{"formula": "KLaTe2", "sg": "R-3m, rhombohedral", "xc": "GGA-PBE", "calculated density [g/cc]": 4.53, "E_coh [eV atom⁻¹]": 3.98}
{"formula": "Au2PdSn", "sg": "P-6m2", "xc": "AM05", "heat of formation [eV atom⁻¹]": 0.02}
{"formula": "dipotassium peroxide", "sg": "P63/mmc, hexagonal", "observed": "KO (Cmce): volume = 19.10 Å³/atom (diffraction)", "xc": "revPBE+D3", "remark": "doubtful: it relaxed to a cell whose proportions differ from the given one's by over 8%", "atomic volume [A^3/atom]": 18.6}
{"formula": "cobaltic fluoride", "sg": "C2/m, monoclinic", "xc": "PBE+U", "theoretical E_g [eV]": 2.02}